First-principles data

ordered In$_{0.5}$Al$_{0.5}$P (P-4m2) by DFT-r2SCAN → volume 22.9 Å³/atom
Ba$_2$Au$_3$Sn$_4$Ge (P-4m2) by DFT-r2SCAN → principal component of the electric field gradient at the barium site -3.61 ×10²¹ V/m², (V$_{xx}$ − V$_{yy}$)/V$_{zz}$ at the Ba site 0.54, magnitude of C$_Q$(Ba) 20.6 MHz, Ba NQR frequency ν$_{NQR}$ (highest line) 10.8 MHz, principal component of the electric field gradient at the germanium site -10.6 ×10²¹ V/m², (V$_{xx}$ − V$_{yy}$)/V$_{zz}$ at the Ge site 0.00
Lu$_4$Te$_3$SeS$_3$ (C2) by AK13 → average ε$_∞$ 6.997, static refractive index n(0) averaged over directions 2.645
SnMo$_3$S$_5$Te$_3$ (P3m1) by r2SCAN+D3(BJ) → volumetric mass density 5.929 g/cm³, average nearest-neighbor distance 2.560 Å, cell length a 3.321 Å, unit-cell parameter c 27.84 Å, Sn-site bond length averaged over the 3 nearest neighbours 2.514 Å
NaYRuH6 (F-43m) by DFT-r2SCAN → energy above hull (E$_{hull}$) 0.0 meV per atom, cohesive energy (E$_{coh}$) 3.43 eV per atom, volumetric mass density 4.25 g/cm³
RuGaGe (F-43m) by HISS → lowest zone-centre optic mode frequency (negative when imaginary) 179.5 cm⁻¹
CH4N2S (P21/c) by HSE06+D3 → b 7.036 Å, unit-cell parameter c 13.22 Å, volumetric mass density 1.329 g/cm³, average nearest-neighbor distance 1.141 Å, cell angle beta (conventional cell) 96.57 degrees, shortest center-to-vertex distance in the S coordination polyhedron 1.624 Å [experiment: a = 4.237, b = 7.145, c = 13.009 Å (300 K, synchrotron X-ray powder diffraction, on the paper's own axes), density 1.305 g/cm³]
Rb$_3$UNp$_2$S$_6$ (C2/m) by r2SCAN+rVV10 → local magnetic moment on U 2.53 Bohr magnetons, local magnetic moment on Np 3.69 Bohr magnetons